SCAN gives AlHfSr$_{2}$O$_{6}$ (Fm-3m, #225) a heat of formation of -3.35 eV/atom.

RPA@r2SCAN gives CuZnScO3 (P3m1) a heat of formation of -2.08 eV/atom.

r2SCAN+rVV10 gives LiCl·2H2O (P21/c) a heat of formation of -1.35 eV/atom. In the lab, LiCl(H2O)2 (phase not stated) shows a formation enthalpy of -1013.6 kJ/mol (single crystal, 298.2 K).

r2SCAN+rVV10 gives NiPtCo$_{4}$ (P6/mmm, #191) a heat of formation of -0.05 eV/atom.

PET-OMat-S (machine-learned potential) predicts that ordered Mg$_{0.25}$Cd$_{0.75}$S$_{0.25}$Te$_{0.75}$ (R3m, #160) has a heat of formation of -0.58 eV/atom.

DFT-PBEsol predicts that MgY2O4 (Cmce) has a heat of formation of -3.25 eV/atom.

OFR2 predicts that ordered In$_{1.5}$Ga$_{0.5}$NAs (Pmm2, #25) has a heat of formation of -0.06 eV/atom.

DFT-r2SCAN gives Ni$_{12}$NbSi$_{3}$ (P4/mmm, #123) a heat of formation of -0.38 eV/atom.

PET-MAD-S 1.6 (machine-learned potential) gives ZnBeSi$_{2}$As$_{4}$ (I-4, #82) a heat of formation of -0.28 eV/atom.

DFT-r2SCAN gives Ca2InGe (Amm2) a heat of formation of -0.67 eV/atom.

DFT-PBEsol gives ordered AgBiSe$_{0.5}$Te$_{1.5}$ (C2/m, #12) a heat of formation of -0.13 eV/atom.

DFT-PBEsol gives Sn$_{3}$Ge$_{2}$Pb$_{7}$ (P3m1, #156) a heat of formation of 0.25 eV/atom.

DFT-r2SCAN gives Fe6Al2B (P-62m) a heat of formation of -0.17 eV/atom.

DFT-r2SCAN predicts that Co$_{9}$MnV$_{2}$ (P4/mmm, #123) has a heat of formation of -0.01 eV/atom.

DFT-r2SCAN predicts that TaYO$_{4}$ (P2$_{1}$/c, #14) has a heat of formation of -3.54 eV/atom. Experiment gives TaYO4 (M' monoclinic, P2/c) a formation enthalpy of -2067 kJ/mol, or -3.571 eV/atom (powder, 298 K, oxide melt solution calorimetry with literature oxide enthalpies).

r2SCAN+rVV10 gives CdPrPSe (P3m1, #156) a heat of formation of -1.24 eV/atom.